Simulation summary

r²SCAN run on Al6IrSr (#123) finished: formation energy = -0.47 eV/atom
r2SCAN+SOC run on BaGaSnH (P3m1), holes (remark: The undoped crystal's own electrons and holes change the coefficient by 10 μV/K or more up to 10¹⁸ per cm³ at 600 K and up to 10¹⁹ at 900 K, and the second set's often at heavier doping and lower temperature too. Those values hang on the gap, and on giving electrons and holes the same relaxation time. r2SCAN usually makes a gap too narrow. HSE06 gives these bands a gap of 0.69 eV) finished: S (300 K, doping 1e+18 cm⁻³) = 243 uV/K, S (300 K, doping 1e+19 cm⁻³) = 112 uV/K, S (300 K, doping 1e+20 cm⁻³) = 62 uV/K
r2SCAN with HSE06 band edges run on BiCsF6 (#148), Zr substituting for Bi, in the growth that favours it most finished: formation energy at the VBM for charge state +1 = 0.58 eV, formation energy at the VBM for charge state 0 = 1.95 eV, formation energy at the VBM for charge state -1 = 4.73 eV
HSE06 run on stannite-type SnFeCu2Se4 finished: calculated direct gap E_g^dir = 1.03 eV, bandgap calculated with spin–orbit coupling (SOC) = 1.02 eV; vs experiment: SnFeCu2Se4 (I-42m): band gap = 1.1 eV (film, optical transmission); SnFeCu2Se4 (stannite, I-42m): optical gap = 1.18 eV (approximate, film grown at 400 C, UV-visible spectrophotometry)